Formula  Space group  System  expt.  Functional  Remark  Result
CuPtGaO4  Imma  at 600 K  -  r2SCAN  -  lattice thermal conductivity 3.5 W/m-K; lattice thermal conductivity κ_l in the absence of isotopic disorder 3.5 W/m-K; phonon thermal conductivity for a grain size of 100 nm 2.7 W/m-K; thermal diffusivity α (lattice only) 1.0 mm²/s; volumetric heat capacity at constant volume 3.49 MJ/(m³ K); anharmonic phonon linewidth as a percentage of phonon frequency (weighted by heat capacity) 5.7
HgGeTe  P3m1, No. 156  T/K = 300  -  r2SCAN+rVV10  metallic, and in good metals electrons carry most of the heat; the lattice part leaves out scattering by electrons, so may be too high  lattice thermal conductivity 1.0 W/m-K; lattice thermal conductivity κ_l in the absence of isotopic disorder 1.0 W/m-K; phonon thermal conductivity for a grain size of 100 nm 0.91 W/m-K; thermal diffusivity α (lattice only) 0.67 mm²/s; volumetric heat capacity at constant volume 1.51 MJ/(m³ K); anharmonic phonon linewidth as a percentage of phonon frequency (weighted by heat capacity) 5.9
K8TiAs4  Fd-3m  at 300 K  -  r2SCAN+rVV10  -  lattice thermal conductivity 1.1 W/m-K; lattice thermal conductivity κ_l in the absence of isotopic disorder 1.1 W/m-K; phonon thermal conductivity for a grain size of 100 nm 0.88 W/m-K; thermal diffusivity α (lattice only) 0.91 mm²/s; volumetric heat capacity at constant volume 1.19 MJ/(m³ K); anharmonic phonon linewidth as a percentage of phonon frequency (weighted by heat capacity) 2.0
ThNI  P4/nmm  at 300 K  -  r2SCAN+rVV10  -  lattice thermal conductivity along the a axis 13 W/m-K; κ_ph ∥ b 13 W/m-K; lattice thermal conductivity along [001] 1.1 W/m-K
Cu2HgGeTeSe3  Cm, No. 8  T/K = 300  -  r2SCAN+rVV10  -  lattice thermal conductivity along the a axis 1.7 W/m-K; κ_ph ∥ b 1.7 W/m-K; lattice thermal conductivity along [001] 1.5 W/m-K
Cu2CoSnS4  I-42m  at 300 K  thermal conductivity = 4.2 W/(m K) (polycrystal, 97% dense, 298 K, laser flash with Dulong-Petit heat capacity)  r2SCAN  -  lattice thermal conductivity 10 W/m-K; lattice thermal conductivity κ_l in the absence of isotopic disorder 10 W/m-K; phonon thermal conductivity for a grain size of 100 nm 4.3 W/m-K; thermal diffusivity α (lattice only) 5.3 mm²/s; volumetric heat capacity at constant volume 1.94 MJ/(m³ K); anharmonic phonon linewidth as a percentage of phonon frequency (weighted by heat capacity) 1.7
Sr2CaSnSe4  P2/m  at 300 K  -  r2SCAN+rVV10  -  lattice thermal conductivity 2.4 W/m-K; lattice thermal conductivity κ_l in the absence of isotopic disorder 2.4 W/m-K; phonon thermal conductivity for a grain size of 100 nm 1.8 W/m-K; thermal diffusivity α (lattice only) 1.7 mm²/s; volumetric heat capacity at constant volume 1.41 MJ/(m³ K); anharmonic phonon linewidth as a percentage of phonon frequency (weighted by heat capacity) 3.1
SrMnSbF  P4/nmm  at 300 K  -  r2SCAN  -  lattice thermal conductivity 3.9 W/m-K; lattice thermal conductivity κ_l in the absence of isotopic disorder 3.9 W/m-K; phonon thermal conductivity for a grain size of 100 nm 2.7 W/m-K; thermal diffusivity α (lattice only) 2.2 mm²/s; volumetric heat capacity at constant volume 1.78 MJ/(m³ K); anharmonic phonon linewidth as a percentage of phonon frequency (weighted by heat capacity) 1.8
FeB2O4  P-1, No. 2  T/K = 300  -  r2SCAN+U  -  lattice thermal conductivity along the a axis 19 W/m-K; κ_ph ∥ b 11 W/m-K; lattice thermal conductivity along [001] 10 W/m-K
Co2(OH)3Cl  C2/m, No. 12  T/K = 300  -  r2SCAN+U  -  lattice thermal conductivity 4.4 W/m-K; lattice thermal conductivity κ_l in the absence of isotopic disorder 4.4 W/m-K; phonon thermal conductivity for a grain size of 100 nm 3.3 W/m-K; thermal diffusivity α (lattice only) 1.8 mm²/s; volumetric heat capacity at constant volume 2.47 MJ/(m³ K)
Ba2MgO3  C2/c  at 300 K  -  r2SCAN  -  lattice thermal conductivity 2.1 W/m-K; lattice thermal conductivity κ_l in the absence of isotopic disorder 2.1 W/m-K; phonon thermal conductivity for a grain size of 100 nm 1.6 W/m-K; thermal diffusivity α (lattice only) 1.0 mm²/s; volumetric heat capacity at constant volume 2.01 MJ/(m³ K); anharmonic phonon linewidth as a percentage of phonon frequency (weighted by heat capacity) 3.8
Na2PtF6  P321  at 300 K  -  r2SCAN  -  lattice thermal conductivity along the a axis 1.0 W/m-K; κ_ph ∥ b 1.0 W/m-K; lattice thermal conductivity along [001] 0.89 W/m-K
Sr3CoRuO6  C2/c, No. 15  T/K = 300  -  r2SCAN+U  -  lattice thermal conductivity 3.1 W/m-K; lattice thermal conductivity κ_l in the absence of isotopic disorder 3.2 W/m-K; phonon thermal conductivity for a grain size of 100 nm 2.4 W/m-K; thermal diffusivity α (lattice only) 1.2 mm²/s; volumetric heat capacity at constant volume 2.55 MJ/(m³ K); anharmonic phonon linewidth as a percentage of phonon frequency (weighted by heat capacity) 3.0
ZnMnIrO6  P-31c, No. 163  T/K = 300  -  r2SCAN+U  -  lattice thermal conductivity 8.7 W/m-K; lattice thermal conductivity κ_l in the absence of isotopic disorder 8.7 W/m-K; phonon thermal conductivity for a grain size of 100 nm 5.2 W/m-K; thermal diffusivity α (lattice only) 3.0 mm²/s; volumetric heat capacity at constant volume 2.91 MJ/(m³ K); anharmonic phonon linewidth as a percentage of phonon frequency (weighted by heat capacity) 1.5
Sr6Sc2Al4O15  C2  at 300 K  -  r2SCAN  -  lattice thermal conductivity 2.1 W/m-K; lattice thermal conductivity κ_l in the absence of isotopic disorder 2.1 W/m-K; phonon thermal conductivity for a grain size of 100 nm 1.7 W/m-K; thermal diffusivity α (lattice only) 0.89 mm²/s; volumetric heat capacity at constant volume 2.35 MJ/(m³ K); anharmonic phonon linewidth as a percentage of phonon frequency (weighted by heat capacity) 3.5
SrAu2O4  I4_1/a, No. 88  T/K = 300  -  r2SCAN  -  lattice thermal conductivity 15 W/m-K; lattice thermal conductivity κ_l in the absence of isotopic disorder 15 W/m-K; phonon thermal conductivity for a grain size of 100 nm 7.9 W/m-K; thermal diffusivity α (lattice only) 6.3 mm²/s; volumetric heat capacity at constant volume 2.33 MJ/(m³ K); anharmonic phonon linewidth as a percentage of phonon frequency (weighted by heat capacity) 0.93